With hybrid DFT (HSE06), we obtain for EuBS$_3$O$_{12}$ (space group C2/c) a calculated E$_g$ (direct) of 2.74 eV. Calculations on AlVTe$_2$O$_8$ (space group P2$_1$/c) with hybrid DFT (HSE06) yield a calculated E$_g$ (direct) of 4.32 eV. When it is measured, the band gap is 2.9 eV (UV-vis diffuse reflectance). Calculations on K$_2$CaNpTe$_4$ (space group P2/m) with hybrid DFT (HSE06) yield a calculated E$_g$ (direct) of 1.27 eV. With hybrid DFT (HSE06), we obtain for Li3BiZn2O6 (space group C2/m) a calculated E$_g$ (direct) of 3.25 eV.